Computed values

r2SCAN meta-GGA predicts that CaCu4P2 (space group P42/mnm, No. 136) (remark: metallic, and in good metals electrons carry most of the heat) has an electronic thermal conductivity by Wiedemann Franz at 300 K of 43 W/(m K), a bulk over shear modulus of 1.87, a longitudinal sound speed of 5.75 km/s, a transverse sound speed of 3.21 km/s, a mean sound speed of 3.58 km/s, a Debye temperature of 440 K and a minimum lattice thermal conductivity of 1.2 W/(m K). r2SCAN meta-GGA predicts that EuBe13 (space group Fm-3c, No. 226) (remark: metallic, and in good metals electrons carry most of the heat) has an electronic thermal conductivity by Wiedemann Franz at 300 K (PBEsol) of 41 W/(m K), a bulk over shear modulus of 0.82, a longitudinal sound speed of 9.08 km/s, a transverse sound speed of 6.19 km/s, a mean sound speed of 6.75 km/s, a Debye temperature of 941 K and a minimum lattice thermal conductivity of 2.6 W/(m K). In the lab, it shows a Debye temperature of 835 K (roughly, from the low-temperature heat capacity, on a single crystal). r2SCAN meta-GGA predicts that CoAl5 (space group I4/mcm, No. 140) (remark: metallic, and in good metals electrons carry most of the heat) has an electronic thermal conductivity by Wiedemann Franz at 300 K of 19 W/(m K), a bulk over shear modulus of 1.94, a longitudinal sound speed of 7.28 km/s, a transverse sound speed of 4.02 km/s, a mean sound speed of 4.48 km/s, a Debye temperature of 538 K and a minimum lattice thermal conductivity of 1.4 W/(m K). r2SCAN meta-GGA gives Sc2AsS (space group R-3m) (remark: metallic, and in good metals electrons carry most of the heat) an electronic thermal conductivity by Wiedemann Franz at 300 K of 39 W/(m K), a bulk over shear modulus of 1.46, a longitudinal sound speed of 6.56 km/s, a transverse sound speed of 3.93 km/s, a mean sound speed of 4.34 km/s, a Debye temperature of 484 K and a minimum lattice thermal conductivity of 1.1 W/(m K). r2SCAN meta-GGA gives D022 MoNi3 (remark: metallic, and in good metals electrons carry most of the heat) an electronic thermal conductivity by Wiedemann Franz at 300 K of 37 W/(m K), a bulk over shear modulus of 2.51, a longitudinal sound speed of 6.33 km/s, a transverse sound speed of 3.23 km/s, a mean sound speed of 3.62 km/s, a Debye temperature of 477 K and a minimum lattice thermal conductivity of 1.4 W/(m K). r2SCAN meta-GGA predicts that Mg2PtSi (space group P63/mmc) (remark: metallic, and in good metals electrons carry most of the heat) has an electronic thermal conductivity by Wiedemann Franz at 300 K of 58 W/(m K), a bulk over shear modulus of 1.59, a longitudinal sound speed of 5.45 km/s, a transverse sound speed of 3.19 km/s, a mean sound speed of 3.53 km/s, a Debye temperature of 410 K and a minimum lattice thermal conductivity of 1.0 W/(m K). r2SCAN meta-GGA predicts that Cr2AlB2 MAB phase (remark: metallic, and in good metals electrons carry most of the heat) has an electronic thermal conductivity by Wiedemann Franz at 300 K (PBEsol) of 78 W/(m K), a bulk over shear modulus of 1.13, a longitudinal sound speed of 9.13 km/s, a transverse sound speed of 5.81 km/s, a mean sound speed of 6.39 km/s, a Debye temperature of 901 K and a minimum lattice thermal conductivity of 2.6 W/(m K). r2SCAN meta-GGA gives Li2PtSb (space group F-43m, No. 216) (remark: metallic, and in good metals electrons carry most of the heat) an electronic thermal conductivity by Wiedemann Franz at 300 K of 44 W/(m K), a bulk over shear modulus of 2.62, a longitudinal sound speed of 3.92 km/s, a transverse sound speed of 1.97 km/s, a mean sound speed of 2.21 km/s, a Debye temperature of 263 K and a minimum lattice thermal conductivity of 0.70 W/(m K). r2SCAN meta-GGA gives SrCuZnGe2 (space group I-4m2, No. 119) (remark: metallic, and in good metals electrons carry most of the heat) an electronic thermal conductivity by Wiedemann Franz at 300 K of 49 W/(m K), a bulk over shear modulus of 1.50, a longitudinal sound speed of 4.68 km/s, a transverse sound speed of 2.78 km/s, a mean sound speed of 3.08 km/s, a Debye temperature of 342 K and a minimum lattice thermal conductivity of 0.80 W/(m K). r2SCAN meta-GGA predicts that D019 MoRh3 (space group P63/mmc, No. 194) (at a temperature of 300 K) (remark: metallic, and in good metals electrons carry most of the heat; the lattice part leaves out scattering by electrons, so may be too high) has an electronic thermal conductivity by Wiedemann Franz at 300 K of 37 W/(m K), a lattice thermal conductivity (a) of 15 W/(m K), a lattice thermal conductivity (b) of 15 W/(m K) and a lattice thermal conductivity (c) of 25 W/(m K). r2SCAN meta-GGA predicts that Ni2TaIn (space group Fm-3m, No. 225) (remark: metallic, and in good metals electrons carry most of the heat) has an electronic thermal conductivity by Wiedemann Franz at 300 K (PBEsol) of 16 W/(m K), a bulk over shear modulus of 3.06, a longitudinal sound speed of 4.83 km/s, a transverse sound speed of 2.31 km/s, a mean sound speed of 2.59 km/s, a Debye temperature of 318 K and a minimum lattice thermal conductivity of 0.89 W/(m K). r2SCAN meta-GGA gives Zr6O (space group P-31m) (remark: metallic, and in good metals electrons carry most of the heat) an electronic thermal conductivity by Wiedemann Franz at 300 K of 14 W/(m K), a bulk over shear modulus of 2.14, a longitudinal sound speed of 5.37 km/s, a transverse sound speed of 2.88 km/s, a mean sound speed of 3.22 km/s, a Debye temperature of 350 K and a minimum lattice thermal conductivity of 0.83 W/(m K). r2SCAN meta-GGA predicts that low-temperature phase MnBi (remark: metallic, and in good metals electrons carry most of the heat) has an electronic thermal conductivity by Wiedemann Franz at 300 K (PBEsol) of 49 W/(m K), a bulk over shear modulus of 1.89, a longitudinal sound speed of 3.05 km/s, a transverse sound speed of 1.70 km/s, a mean sound speed of 1.89 km/s, a Debye temperature of 195 K and a minimum lattice thermal conductivity of 0.43 W/(m K). In the lab, it shows a Debye temperature of 160 K (calorimetric, linear fit of cP/T against T^2 just above 2.5 K). r2SCAN meta-GGA gives Ho3Ni6Ga2 (space group Im-3m, No. 229) (remark: metallic, and in good metals electrons carry most of the heat) an electronic thermal conductivity by Wiedemann Franz at 300 K of 7.2 W/(m K), a bulk over shear modulus of 1.93, a longitudinal sound speed of 4.47 km/s, a transverse sound speed of 2.48 km/s, a mean sound speed of 2.76 km/s, a Debye temperature of 330 K and a minimum lattice thermal conductivity of 0.85 W/(m K). r2SCAN meta-GGA gives Ni2Ge (space group Pnma, No. 62) (at a temperature of 300 K) (remark: metallic, and in good metals electrons carry most of the heat; the lattice part leaves out scattering by electrons, so may be too high) an electronic thermal conductivity by Wiedemann Franz at 300 K of 33 W/(m K), a lattice thermal conductivity (a) of 2.1 W/(m K), a lattice thermal conductivity (b) of 2.8 W/(m K) and a lattice thermal conductivity (c) of 2.6 W/(m K).